Calculated properties

formula, symmetry, case, lab value, functional, remark, result
Na3TeCl7, Cm, -, -, r²SCAN+rVV10, -, Te 5s orbital occupancy per atom 2.0; normalized first moment of the occupied Te 5s projected density of states about the VBM -10.48 eV; Te 5p orbital occupancy per atom 2.6; Cl 3p orbital occupancy per atom 5.5; normalized first moment of the occupied Cl 3p projected density of states about the VBM -1.75 eV
TaRuZnNi, Pmmm, -, -, r2SCAN, -, ρ(300 K) 25.3 uOhm cm
zirconium selenite, P-3m1, -, -, r²SCAN+rVV10, has imaginary modes; without LO-TO splitting, highest-frequency Γ mode without LO–TO splitting 984 cm^-1
skippenite (Bi2TeSe2), R-3m, "(01-111) surface, ending in Se over Bi and Te, from the bulk band edges", -, r²SCAN+rVV10, -, surface ionization potential 5.31 eV
Chevrel phase LuMo6S8, -, -, -, r2SCAN, -, maximum ρλ over the transport axes 102 ×10⁻¹⁶ Ω m²
Eu2Zn2SiGe, P-6m2, 1/1 superlattice, -, mBEEF, -, density of states within about 0.4 eV of the Fermi energy 1.858 states/eV per atom; spin polarization near the Fermi level 96.52 %; largest local spin magnetic moment μ_spin 6.673 μ_B
rock-salt thallium chloride, Fm-3m, "(110) biaxial strain, ε = -2%", unstrained TlCl (Pm-3m): volume = 29.68 Å³/atom (diffraction), PET-OMat-S (machine-learned potential), -, cell volume per atom 34.1 Å3/atom
Ta2V3, Fmmm, external pressure of 12 GPa, -, PBEsol, -, cell volume per atom 14.1 Å3/atom
PdCo2PtGe2, Amm2, external pressure of 4.5 GPa, -, HSE06, -, density of states within about 0.4 eV of the Fermi energy 0.270 states/eV per atom; largest local spin magnetic moment μ_spin 1.766 μ_B
HfSiS(001) on β-W(100), -, -, -, r²SCAN+rVV10, -, ideal work of separation 2.64 J/m²; shortest nearest-neighbour distance across the interface 2.46 Å; ΔΦ (HfSiS relative to W) -0.38 eV
Ti7W6O30, P1, -, -, r²SCAN+U, -, magnetic moment 0.01 μ_B/atom
La2RhPt, P21/m, -, -, r2SCAN, -, Im ε_inter at ħω = 0.5 eV 17; Im ε_inter at ħω = 0.75 eV 17; Im ε_inter at ħω = 1 eV 17; Im ε_inter at ħω = 1.25 eV 21; Im ε_inter at ħω = 1.5 eV 21; Im ε_inter at ħω = 2 eV 24
CuInGa4Se8, P-42m, -, -, BLYP, -, cell volume per atom 27.8 Å3/atom
AgZnRhF6, P-31c, holes, -, r²SCAN + SOC, "The holes are so heavy that they may hop rather than move in bands, which the calculation assumes", (PF/τ)_max (300 K) 12 ×10¹⁰ W/(m K² s); (PF/τ)_max (600 K) 14 ×10¹⁰ W/(m K² s); (PF/τ)_max (900 K) 14 ×10¹⁰ W/(m K² s)
Ta4Ir5Sb5, I-4, T = 600 K, -, r2SCAN, -, phononic part of the thermal conductivity 6.1 W/(m K); lattice thermal conductivity without isotope scattering 6.1 W/(m K); κ_lat (grain size 100 nm) 3.8 W/(m K); lattice thermal diffusivity α_L 3.2 mm²/s; isochoric volumetric heat capacity 1.94 MJ/(m³ K); mode-heat-capacity-weighted average anharmonic linewidth as a percentage of frequency 0.66
Fr2WOCl5, I4mm, "(1 0 0) surface, 7.1 Å thick layer", -, HISS, -, electron work function 4.91 eV